Within r²SCAN, NZr2 (space group P42/mnm, tetragonal) is found to have an average volume per atom of 16.1 Å³/atom. As measured, Mg2O4Sn (Fd-3m) has a density of 4.74 g/cm³. Mg2O4Sn (space group Pnma, orthorhombic) was studied in r²SCAN, where its density equals 4.71 g/cm^3, its energy above the convex hull of competing phases equals 166 meV/atom and its cohesion energy equals 4.92 eV/atom. NaCdAs (space group Pnma) was studied in r²SCAN, where its ΔHf equals -0.51 eV/atom. AgScSe2 (space group R-3m, rhombohedral) was studied in G0W0 with spin-orbit coupling, where its calculated energy band gap equals 2.07 eV. Within r²SCAN, BaCuGe (space group P63/mmc, hexagonal) is found to have a net magnetic moment μ of 0.00 μB/atom. A sheet of WSSe (space group C2/m) (1 layer) was studied in rev-vdW-DF2, where its surface ionisation energy equals 5.48 eV. Within r²SCAN, CrMoO6Y2 (space group P21/c, monoclinic) is found to have a largest site-resolved magnetic moment of 2.30 μB, a magnetization of 0.00 T and an energy by which FM order is favored over the best competing order of -54 meV per magnetic atom. Within r2SCAN+rVV10, Tl4IBr3 (space group Im-3m) is found to have a ΔHf of -0.88 eV/atom. Within r2SCAN+U, Cl2CrF2Li2 (space group Fdd2, orthorhombic) is found to have a largest altermagnetic band splitting of 0.16 eV, a mean altermagnetic spin-splitting energy ⟨ΔE⟩ of 0.053 eV and a stabilization energy of the best altermagnetic state over the best non-altermagnetic state of 2.5 meV per magnetic atom. NbV (space group Pm-3m, cubic) was studied in LDA, where its average volume per atom equals 14.9 Å³/atom. In experiments on unstrained CaMg2Sb2 (P-3m1), the thermal conductivity is 4.55 W/(m K) (polycrystal, 295 K, laser flash). CaMg2Sb2 (space group P-3m1, trigonal) (+0.5% biaxial strain parallel to (0001)) was studied in PBEsol, where its softest optical mode frequency at q = 0 (negative if unstable) equals 76.90 cm^-1, its lattice thermal conductivity at 300 K, averaged over x, y and z equals 4.883 W/mK, its lattice contribution to the thermal conductivity normal to the c axis at 300 K equals 4.915 W/mK, its c-axis phonon thermal conductivity κph at T = 300 K equals 4.820 W/mK and its mean κ_lat of the monoisotopic crystal at T = 300 K equals 4.936 W/mK. GeO4Ti (space group I41md, tetragonal) was studied in r²SCAN, where its average volume per atom equals 9.9 Å³/atom. Within LDA, a sheet of 1T-SnSe2 (space group P-3m1) (2 layers) is found to have a cleaving energy of 0.21 J/m2. GeRuTa (space group P4/nmm, tetragonal) was studied in r²SCAN, where its C33 equals 407.4 GPa, its C44 equals 54.06 GPa, its polarization-averaged intraband plasma energy equals 4.425 eV, its intraband plasma energy for polarisation parallel to the basal plane equals 4.427 eV, its Drude ħω_p (c-axis component) equals 4.421 eV and its direction-averaged ρλ equals 11.81 10⁻¹⁶ Ω m². Within PBEsol, BaNi2P2 (space group I4/mmm) is found to have a density of states within about 0.2 eV of the Fermi energy of 0.727 states/eV per atom, a polarization-averaged intraband plasma energy of 5.099 eV, an intraband plasma energy for polarisation parallel to the basal plane of 5.627 eV, a Drude ħω_p (c-axis component) of 3.829 eV, a direction-averaged ρλ of 9.733 10⁻¹⁶ Ω m² and a basal-plane ρλ of 7.852 10⁻¹⁶ Ω m². La2NiPd5 (space group P4/mmm) was studied in r²SCAN, where its average volume per atom equals 18.1 Å³/atom. As measured, STl (tetragonal, I4/mcm) has a density of 7.61 g/cm³. STl (space group P-62m, hexagonal) was studied in r2SCAN+rVV10, where its density equals 6.81 g/cm^3 and its cohesion energy equals 2.99 eV/atom. ScMgPt2 (space group Fm-3m) was studied in r²SCAN, where its density equals 11.45 g/cm^3, its energy above the convex hull of competing phases equals 13 meV/atom, its cohesion energy equals 5.40 eV/atom and its DOS(EF) equals 0.48 per eV per atom. Within PBEsol, RuCuAl4 (space group I422) is found to have a calculated energy band gap of 0.00 eV. GaAlN2 (space group R-3m) (+2% biaxial strain in the (11-20) plane) was studied in PBEsol, where its cell parameter along the c axis equals 14.63 Å, its density equals 5.652 g/cm^3, its avg. NN distance rNN equals 2.068 Å, its distance from nitrogen to the closest atom in its first coordination shell equals 2.053 Å, its maximum distance from N to its first-shell neighbors equals 2.138 Å and its relative change in the (11-20) interplanar spacing equals -0.672 %. Within r²SCAN, Br3Sc (space group Pm-3m, cubic) (remark: doubtful) is found to have a directionally averaged hole effective mass (harmonic mean) of 1.321 mₑ. Within PBEsol, Ti4Nb9 (space group I4/m) is found to have a density of 7.62 g/cm^3 and a DOS(EF) of 1.72 per eV per atom. B4LaRu6Y (space group P6/mmm, hexagonal) was studied in r2SCAN+rVV10, where its density of states within about 0.4 eV of the Fermi energy equals 0.678 states/eV per atom. Within r²SCAN, AlO3Sc (space group R-3, rhombohedral) is found to have a high-frequency dielectric constant of 3.84, a minimum optical phonon frequency at q = 0 of 237 cm^-1, a highest zone-centre phonon wavenumber with the longitudinal-optical (LO) correction of 801 cm^-1 and an average frequency of the IR-active modes of 351 cm^-1. Within r2SCAN+rVV10, Li3PCl6 (space group R3) is found to have a calculated energy band gap of 4.52 eV. Within HSE06, ClPtTe (space group C2/m, monoclinic) is found to have a calculated smallest direct band-gap energy Eg,dir of 2.20 eV. Within r²SCAN, Al4CaNa (space group R-3m, rhombohedral) is found to have a net magnetic moment μ of 0.00 μB/atom. Within PBE0, F3GaK (space group R-3m, rhombohedral) is found to have a PBE0 band gap of 5.34 eV. Within r2SCAN+rVV10 with independent particles and r2SCAN+rVV10's gap, Ca2BiCl (space group R-3m) (gap: own, wavelength: 2000, thickness: 500) is found to have an independent-particle electronic dielectric constant of 7.38. Ba2MgS6W (space group Fm-3m, cubic) was studied in PET-MAD-S 1.6 (machine-learned potential), where its polycrystalline shear modulus in the Voigt-Reuss-Hill approximation equals 33.67 GPa, its Young's modulus (Voigt–Reuss–Hill average) equals 86.42 GPa, its C11 equals 116.9 GPa, its C12 equals 41.30 GPa, its C44 equals 31.17 GPa and its Poisson's ratio νH in the Hill approximation equals 0.283. Experimentally, Al3Ti (I4/mmm) has a resistivity of 20 μΩ cm (film, approximate value). Within PBEsol, D022 Al3Ti is found to have an electrical resistivity at 300 K of 9.9 uOhm cm. BeF3K (space group Cmc21, orthorhombic) was studied in r2SCAN+rVV10 (remark: without LO-TO splitting), where its highest Γ-point phonon frequency equals 941 cm^-1.